Calculated properties

r2SCAN meta-GGA predicts that CaLaNiCu (space group Amm2) has a ΔE_hull of 29 meV/atom, an E_coh of 3.80 eV per atom, a N(EF) of 0.77 per eV per atom, an unrenormalised electronic heat capacity coefficient of 7.28 mJ/(mol K²) and a theoretical density of 5.38 g/cm^3.
PET-OMAD-S (machine-learned potential) gives InAlSe3 (space group R3c) a frequency of the lowest Γ-point optical mode (negative values denote imaginary frequencies) of 66.00 cm-1, a direction-averaged CLTE at room temperature of 11.14 ppm/K, a heat-capacity-weighted average of the mode Grüneisen parameters at room temperature of 1.336, a heat capacity at constant pressure (300 K) of 119.70 J/(mol K) and an absolute entropy at 298.15 K of 178.85 J/(mol K).
PBEsol+DMFT gives Cu2NiSn (space group P4/mmm) a γ of 4.488 mJ/(mol K²).
r2SCAN+rVV10 predicts that Co1 N1 Se1 (space group C2/m) has a ΔE_hull of 97 meV/atom, an E_coh of 4.28 eV per atom, a N(EF) of 0.42 per eV per atom, an unrenormalised electronic heat capacity coefficient of 3.00 mJ/(mol K²) and a theoretical density of 4.28 g/cm^3.
r2SCAN meta-GGA predicts that Ir2 La7 Sn2 (space group Imm2) has a ΔE_hull of 96 meV/atom, an E_coh of 5.10 eV per atom, a N(EF) of 0.95 per eV per atom, an unrenormalised electronic heat capacity coefficient of 24.5 mJ/(mol K²), a theoretical density of 7.72 g/cm^3 and an energy of formation including the spin-orbit interaction of -0.701 eV per atom.
As measured, Ba1 Pt1 Si3 (I4mm) has a Sommerfeld coefficient of 5.7 mJ/(mol K²) (BaNiSn3 type, heat capacity), an electron–phonon coupling constant of 0.5 (BaNiSn3 type) and a superconducting temperature of 2.25 K (on a polycrystal). Eliashberg theory (on r2SCAN's linear response, with PBEsol's spin-orbit correction) gives Ba1 Pt1 Si3 (space group I4mm) an electronic heat capacity coefficient calculated with r2SCAN, after any correction for spin-orbit interaction of 6.00 mJ/(mol K²), a Tc (anisotropic Eliashberg, r2SCAN, any SOC correction included) of 2.3 K, an EPC constant λ of 0.53, a superconducting critical temperature Tc from the isotropic Eliashberg equations of 2.0 K, a superconducting gap variation across the Fermi surface (r2SCAN, SOC-corrected where applicable) of 46 % and a clean-limit London penetration depth (r2SCAN, with any spin-orbit correction) of 55 nm.
r2SCAN meta-GGA gives Ag3Au8Zn2 (space group Cmmm) a ΔE_hull of 51 meV/atom, an E_coh of 3.07 eV per atom, a N(EF) of 0.23 per eV per atom, an unrenormalised electronic heat capacity coefficient of 7.0 mJ/(mol K²), a theoretical density of 13.92 g/cm^3 and an energy of formation including the spin-orbit interaction of -0.076 eV per atom.
PBEsol+DMFT predicts that Ir3 Rh1 (space group I4/mmm) has a γ of 9.712 mJ/(mol K²).
r2SCAN+rVV10 predicts that Ir1 La1 Sr2 (space group Amm2) has a ΔE_hull of 85 meV/atom, an E_coh of 4.22 eV per atom, a N(EF) of 0.51 per eV per atom, an unrenormalised electronic heat capacity coefficient of 4.80 mJ/(mol K²), a theoretical density of 5.63 g/cm^3 and an energy of formation including the spin-orbit interaction of -0.262 eV per atom.
Experimentally, Nb1 Se2 (P63/mmc) has a Sommerfeld coefficient of 19.08 mJ/(mol K²) (from 0.6 to 10 K, by relaxation calorimetry, on a single crystal). PBEsol+DMFT gives Nb1 Se2 (space group P6₃/mmc) a γ of 5.868 mJ/(mol K²).
PBEsol+DMFT predicts that Cu3 La1 O4 (space group Pm3̄n) (12 GPa) has a γ of 10.912 mJ/(mol K²).
r2SCAN meta-GGA predicts that Fe2TaGe (space group Fm-3m) has a ΔE_hull of 108 meV/atom, an E_coh of 5.40 eV per atom, a N(EF) of 0.26 per eV per atom, an unrenormalised electronic heat capacity coefficient of 2.48 mJ/(mol K²), a theoretical density of 11.64 g/cm^3 and an energy of formation including the spin-orbit interaction of -0.106 eV per atom.
r2SCAN+rVV10 predicts that amorphous Te₀.₅₂Se₀.₃Sb₀.₁₈ (remark: a learned potential made the glass) has a phonon entropy Sph (T = 300 K) of 5.93 k_B per atom and a phonon zero-point energy of 18.4 meV/atom.
r2SCAN meta-GGA predicts that Al1 Ga1 Pd4 Sc2 (space group P4/mmm) has a ΔE_hull of 1 meV/atom, an E_coh of 4.78 eV per atom, a N(EF) of 0.47 per eV per atom, an unrenormalised electronic heat capacity coefficient of 8.88 mJ/(mol K²) and a theoretical density of 7.98 g/cm^3.
r2SCAN meta-GGA gives Ca2 Ga3 Ge1 Pt4 (space group P4̄m2) a ΔE_hull of 12 meV/atom, an E_coh of 4.85 eV per atom, a N(EF) of 0.45 per eV per atom, an unrenormalised electronic heat capacity coefficient of 10.6 mJ/(mol K²), a theoretical density of 10.2 g/cm^3 and an energy of formation including the spin-orbit interaction of -0.896 eV per atom.
r2SCAN+U gives Ni1 O6 Ru1 Yb2 (space group C2/m) a ΔE_hull of 83 meV/atom, a N(EF) of 0.89 per eV per atom, an unrenormalised electronic heat capacity coefficient of 21.0 mJ/(mol K²), a theoretical density of 8.81 g/cm^3 and an energy of formation including the spin-orbit interaction of -2.370 eV per atom.